Computed values

TlGaTe2 in I4/mcm was studied in B3LYP, where its mean atomic volume equals 35.3 Å³ per atom. In the lab, TlGaTe2 (I4/mcm) shows a volume of 30.48 Å³/atom (diffraction).